With r2SCAN meta-GGA, we obtain for Sr2Mo3As3 [P-6m2] a ρ × λ (worst axis) of 220 ×10⁻¹⁶ Ω m².
With r2SCAN meta-GGA, we obtain for C15 LaRu2 [Fd-3m] a mean atomic volume of 18.9 A^3/atom. In the lab, it shows a volume of 19.10 Å³/atom (diffraction).
With diffusion Monte Carlo on cohesion (with LDA's fixed nodes), we obtain for Ca3SbP [Pm-3m] a DMC atomization energy per atom of 3.41 eV per atom.
With r2SCAN with HSE06 band edges, we obtain for a vacancy on the aluminum sublattice in CuAl3P2Se2 [P-4m2] (Wyckoff position 2f (0.5, 0.5, 0.26), growth conditions most favorable for the defect) (remark: further charges may be stable) a formation energy at the VBM for charge state -2 of 4.91 eV and a formation energy at the VBM for charge state -3 of 6.04 eV.
With DFT (PBEsol), we obtain for Cs3RbSe2 [P-4m2] (same cell size and shape as Cs3RbTe2) a softest optical mode frequency at q = 0 (negative if unstable) of 20.03 cm⁻¹, an average high-frequency dielectric constant of 3.437 and a mean long-wavelength refractive index of 1.854.
Calculations on AuGa4Se7 [Pmn2_1] with r2SCAN+rVV10 yield a mean energy of the filled selenium 4p states measured from the Fermi level of -2.67 eV.
With r2SCAN+rVV10, we obtain for the (201) facet of LaPt2Si2 [P4/nmm] a surface formation energy of 1.60 J/m^2.
Calculations on La8Ir2In [C2/m] with r2SCAN meta-GGA yield a density of states at the Fermi energy including spin-orbit interaction of 0.97 per eV per atom.
With HSE06 hybrid DFT, we obtain for a neutral S vacancy (site 3 of 3) in Hg3Zn5S3Se5 [P3m1] (48-atom cell) a computed width of the largest electronic gap close to E_F of 0.995 eV and a computed energy separation between the highest filled and lowest empty states of 0.995 eV.
Calculations on orthorhombic PtSi(011) covered by bcc Mo(110) with r2SCAN+rVV10 yield a work of separation per unit area of 3.68 J/m^2, a minimum distance across the interface d_min of 2.40 Å and a ΔΦ (Mo relative to PtSi) of -0.372 eV.
With HSE06 hybrid DFT, we obtain for TlSrSCl [R3m] a computed minimum direct band gap of 3.54 eV, a computed band-gap energy (incl. SOC) of 3.41 eV and a computed lowest direct bandgap including spin-orbit interaction of 3.41 eV.
Calculations on Pd5Pt [C2/m] with r2SCAN meta-GGA yield a bulk modulus B of 197 GPa.
With r2SCAN with spin–orbit coupling, we obtain for NiPd6Pt2 [C2/m] a Ni orbital moment for magnetization along the b axis of 0.059 μB.
With r2SCAN+rVV10, we obtain for K4ZnAs2 [R-3m] a K phonon band center of 100 cm⁻¹, a Zn phonon band center of 144 cm⁻¹ and an As phonon band center of 117 cm⁻¹.
Calculations on KIn2Sn2Br7 [Imm2] with r2SCAN+rVV10 shifted to the HSE06 gap yield a computed onset–gap separation (E_onset − E_gap) of 0.00 eV, a threshold energy for direct absorption of 10 per micrometer of 2.30 eV, a linear absorption coefficient (direct transitions, 589 nm) of 5.3 per μm and an ideal solar conversion efficiency of a 0.5 micron thick PV cell without phonon-assisted absorption of 22.3 %.
Calculations on tetragonal thallium monosulfide [I4/mcm] with r2SCAN meta-GGA yield a computed band-gap energy of 0.84 eV. When it is measured, the band gap is 0.96 eV (single crystal, thermal gap from intrinsic conductivity normal to the cleavage plane).
With r2SCAN+rVV10, we obtain for a neutral vacancy on the arsenic sublattice in Ba2ZnAs2 [Ibam] (at the As-rich extreme) a formation energy E_f of 3.30 eV.
With r2SCAN+rVV10, we obtain for Cu4ZrTe4 [I-42m] a n(Cu 3d) per atom summed over filled states of 9.8, a barycentre of the filled part of the Cu 3d band referenced to the valence band edge E_v of -2.37 eV, a n(Zr 4d) per atom summed over filled states of 3.2, a barycentre of the filled part of the Zr 4d band referenced to the valence band edge E_v of -2.65 eV, a n(Te 5s) per atom summed over filled states of 1.8 and a barycentre of the filled part of the Te 5s band referenced to the valence band edge E_v of -11.54 eV.
Calculations on a germanium-on-magnesium antisite defect in Mg6GeO8 [Fm-3m] with HSE06 hybrid DFT (remark: further charges may be stable) yield a trap level E_t − E_v (0/+2) of 4.04 eV and a trap depth E_c − E_t (0/+2) of 2.14 eV.
With r2SCAN meta-GGA, we obtain for Pt3Cu4Au [I4/mmm] (remark: metallic, and in good metals electrons carry most of the heat) a B/G ratio of 3.33, a speed of longitudinal sound waves of 4.22 km/s, a shear sound velocity of 1.95 km/s, a Debye sound velocity v_D of 2.20 km/s, a θ_D of 274 K and a minimum lattice thermal conductivity of 0.79 W/m-K.
Calculations on Ag2CdPbS2Se2 [Fmm2] with r2SCAN meta-GGA yield a softest optical mode frequency at q = 0 (negative if unstable) of 26.40 cm⁻¹.
Calculations on potassium metaantimonate (KSbO3) [R-3] with r2SCAN+rVV10 yield an E_form of -1.83 eV per atom.
Calculations on BaMn2F6 [P-31m] with r2SCAN+U yield an average partial charge on barium by Bader partitioning of 1.76 e, an average partial charge on manganese by Bader partitioning of 1.64 e and an average partial charge on fluorine by Bader partitioning of -0.84 e.
With HSE06 hybrid DFT, we obtain for CrAsS [P2_13] a computed minimum direct band gap of 2.17 eV.
Calculations on TlIn5Se7 [P2_1/m] with r2SCAN+rVV10 yield a mean atomic volume of 26.0 A^3/atom. When TlIn5Se7 (P21/m) is measured, the volume is 25.80 Å³/atom (diffraction).
With r2SCAN meta-GGA, we obtain for the (100) facet of barium yttrium oxide (BaY2O4) [Pnma] (half a plane of Ba termination above O) a surface formation energy of 0.99 J/m^2.
Calculations on a defect pair of a zinc-for-gallium substitution and a vacancy on the arsenic sublattice in CuAu-I ordered InGaAs2 [P-4m2] (ordered alloy) with HSE06 hybrid DFT (remark: shallow levels aren't counted) yield a highest thermodynamically stable charge state of 2 e and a lowest charge at which the defect is stable of 0 e.
Calculations on Na3ErV2O8 [P2_1/c] with G₀W₀@r2SCAN, before the exciton (remark: 4f levels left out) yield a computed G₀W₀ quasiparticle gap (excitonic effects neglected) of 6.32 eV.
With r2SCAN meta-GGA, we obtain for MnZr6Cl15 [Im-3m] a paramagnetic Curie–Weiss temperature of 156 K.
With r2SCAN meta-GGA, we obtain for Pt4Zn3Ga [I4/mmm] (remark: metallic, and in good metals electrons carry most of the heat) a B/G ratio of 2.70, a speed of longitudinal sound waves of 4.42 km/s, a shear sound velocity of 2.20 km/s, a Debye sound velocity v_D of 2.47 km/s, a θ_D of 303 K and a minimum lattice thermal conductivity of 0.83 W/m-K.
With DFT (PBEsol), we obtain for Sc3SbTe [Pnma] a crystallographic density D_x of 5.46 g cm⁻³, a decomposition energy ΔE_d (compound minus competing phases) of 79 meV per atom and a D(E_F) of 1.00 per eV per atom.
Calculations on SrRh2Cu4 [I4/mmm] with r2SCAN meta-GGA yield an Im ε_inter at ħω = 0.5 eV of 68, an Im ε_inter at ħω = 0.75 eV of 44, an Im ε_inter at ħω = 1 eV of 34, an Im ε_inter at ħω = 1.25 eV of 24, an Im ε_inter at ħω = 1.5 eV of 23 and an Im ε_inter at ħω = 2 eV of 18.